Simulation summary

compound, space group, case, theory, result, experiment
CrSnO2, P6_3/mmc, under biaxial strain of +0.75% in the (11-20) plane, HSE, "near-Fermi-level density of states (DOS, window half-width ≈ 0.2 eV) 0.084 states/eV per atom; spin polarisation near the Fermi level 0.06 %; largest atomic spin magnetic moment 2.664 μB; ΔE vs. the undeformed cell 1.110 meV per atom; ⟨σ∥⟩ (tension positive) 2.163 GPa", -
AgTeSe2, Pmn2_1, -, r2SCAN+rVV10, electronic DOS at the Fermi energy 0.26 per eV per atom, -
CsKSe, P4_2/mmc, -, PET-OMat-S (machine-learned potential), bulk modulus B0 14 GPa, -
NaLi5MgTe4, Cmcm, -, HSE, calculated minimum vertical gap between the valence and conduction bands 3.21 eV, -
CuZrNbO5, P21/c, no spin, r2SCAN+rVV10, ΔEf -2.75 eV per atom, -
SrGa2S4, Fddd, -, optB88-vdW, a-axis lattice constant 12.328 Å; unit-cell edge length b 20.629 Å; cell length c 20.897 Å, "a = 12.222, b = 20.501, c = 20.843 Å (orthorhombic layered, single crystal, 293 K, Fddd setting, single-crystal XRD, on the paper's own axes)"
Rb2CeU2Se6, C2/m, -, r2SCAN+rVV10, energy above hull (E_hull) 11 meV per atom; cohesive energy per atom 4.85 eV per atom; ρ 5.50 g/cm^3; formation energy with SOC -1.735 eV per atom, -
La2Cu3AuGa4, P-4m2, -, r²SCAN, volume-normalised absorption cross-section of a small spherical particle in water over 400–700 nm 24 μm²/μm³; volume-normalised absorption cross-section of a small spherical particle in water over 700–1350 nm 5.5 μm²/μm³, -